Computed values

Compound	Space group	Theory	Result	measured
HfS2SeSn	Pnma, orthorhombic	r2SCAN+rVV10	theoretical energy band gap 1.02 eV	-
M-fergusonite LuNbO4	-	r2SCAN+rVV10	mass density 7.83 g/cc; E_compound − E_competing phases -111 meV/atom; cohesive energy 7.28 eV atom⁻¹	-
B2 TlY	-	DFT (PBEsol)	mass density 9.329 g/cc; ⟨dNN⟩ 3.237 angstrom; lattice parameter along the a axis 3.737 angstrom; ⟨d⟩ from the Tl site to its 8 NNs 3.237 angstrom	a = 3.751 Å (diffraction)
(112) Pt2Si2Yb surface	I4/mmm, tetragonal	r2SCAN meta-GGA	surface energy per unit area 1.28 J m⁻²	-